Computed values

Within r²SCAN + SOC, Cs2Te5 [Cmcm] (remark: The undoped crystal's own electrons and holes change the coefficient by 10 μV/K or more up to 10¹⁸ per cm³ at 600 K and up to 10¹⁹ at 900 K, and the second set's often at heavier doping and lower temperature too. Those values, of which some even have their sign reversed, hang on the gap, and on giving electrons and holes the same relaxation time. r2SCAN usually makes a gap too narrow. HSE06 gives these bands a gap of 0.83 eV) is found to have a undoped carriers of each sign (300 K) of 1e+15 per cm³, a undoped carriers of each sign (600 K) of 3.7e+17 per cm³ and a undoped carriers of each sign (900 K) of 4.2e+18 per cm³. Within r2SCAN meta-GGA, Ca3Mg4In4 [Immm] is found to have a superconducting gap of 0.035 meV, a London penetration depth of 62 nm, a coherence length of 2300 nm, a Sommerfeld coefficient with phonon enhancement of 19 mJ/(K² mol of formula units), a states of both spins at Fermi level of 0.53 per eV per atom and a plasma energy of 3.8 eV. Within Boltzmann equation in the hybrid HSE06, MgSnP2 [I-42d] is found to have a share of the lattice thermal conductivity that is tunnelling between modes at 300 K by the Boltzmann equation in HSE06 of 0.63 %, a ratio of the best direction's lattice thermal conductivity to the worst's at 300 K by the Boltzmann equation in HSE06 of 1.17, a lattice thermal conductivity in HSE06 at 300 K in the worst direction of 19.2 W/(m K), a mean width of the phonons, as a share of their frequency, at 300 K by the Boltzmann equation in HSE06 of 0.72 % and a mean lattice thermal conductivity at 300 K by the Boltzmann equation in HSE06 of 20.25 W/(m K). scandium(III) selenide (Sc2Se3) [Fddd] was studied in r²SCAN+rVV10, where its lattice thermal conductivity along a at 300 K by the Boltzmann equation in r2SCAN equals 4.64 W/(m K), its lattice thermal conductivity along b at 300 K by the Boltzmann equation in r2SCAN equals 4.79 W/(m K), its lattice thermal conductivity along c at 300 K by the Boltzmann equation in r2SCAN equals 4.37 W/(m K), its free path beyond which half of the heat is carried at 300 K by the Boltzmann equation in r2SCAN equals 69.4 nm, its mean lattice thermal conductivity with one isotope of each element at 300 K by the Boltzmann equation in r2SCAN equals 4.67 W/(m K) and its share of the heat-carrying phonons' scattering that is by four-phonon collisions at 300 K by the Boltzmann equation in r2SCAN equals 3.7 %. Within r²SCAN+rVV10 shifted to the HSE06 gap, C16H16Cl2O2Sn [Cc] is found to have a refractive index at long wavelengths of 1.73, an electronic permittivity of 2.98, a refractive index at 589 nm of 1.76, a birefringence at long wavelengths of 0.040, a birefringence at 589 nm of 0.046 and a Abbe number of 30. Bi4InSe7 [P-3m1] was studied in PBEsol + SOC, where its phonon energy below which half of the resistivity at 77 K lies equals 6.7 meV. Within r2SCAN meta-GGA, Na4RuO4 [I4/m] is found to have a volume of 13.1 Å³ per atom. Within DD-RSH-CAM, Br vacancy in C28H20Br2HgN8O2 [P-1] is found to have a transition level above valence band (+1/-1) of 1.76 eV and a transition level below conduction band (+1/-1) of 1.85 eV. Sc5CuSe6S2 [R3m] (+1% biaxial strain in the (0001) plane) was studied in DFT (PBEsol), where its computed band gap equals 0.79 eV. calciotantite (CaTa4O11) was studied in r²SCANh, where its computed band gap equals 4.95 eV. When it is measured, the band gap is 4.5 eV (optical transmission). Within HSE06 + SOC, the junction between GaAsP (P content 43.75%) and AlAs, (001) orientation, at the in-plane lattice constant of GaAs is found to have an electron barrier from the first layer into the second of -0.158 eV, a hole barrier from the first layer into the second of 0.457 eV, a computed first layer's gap of 1.672 eV and a computed second layer's gap of 1.971 eV. Within r2SCAN meta-GGA, BaRh2O6 [P-31m] is found to have a mean phonon frequency (Ba) of 82 cm-1, a mean phonon frequency (Rh) of 255 cm-1 and a mean phonon frequency (O) of 420 cm-1. Within r²SCAN + SOC, n-type carriers in cubic perovskite strontium hafnate is found to have a Seebeck coefficient at 600 K (doping 1e+18 per cm³) of -583 μV/K, a Seebeck coefficient at 600 K (doping 1e+19 per cm³) of -386 μV/K, a Seebeck coefficient at 600 K (doping 1e+20 per cm³) of -201 μV/K and a Seebeck coefficient at 600 K (doping 1e+21 per cm³) of -78 μV/K. AgTe5 [Cm] was studied in r²SCAN+rVV10, where its permittivity at 633 nm (ε1) equals 16 and its permittivity at 633 nm (ε2) equals 20. a HfNi2Si2/6H-SiC(000-1) Schottky junction was studied in r²SCAN with HSE06 band edges (remark: this method failed its lab check), where its electron barrier equals 1.74 eV and its hole barrier equals 1.17 eV. Within r²SCAN+rVV10, monoclinic MgWO4(11-1) on hexagonal CdSe(10-10) is found to have a work of separation of 0.448 J/m², a shortest distance across of 2.43 Å and an interface dipole of -0.0385 eV.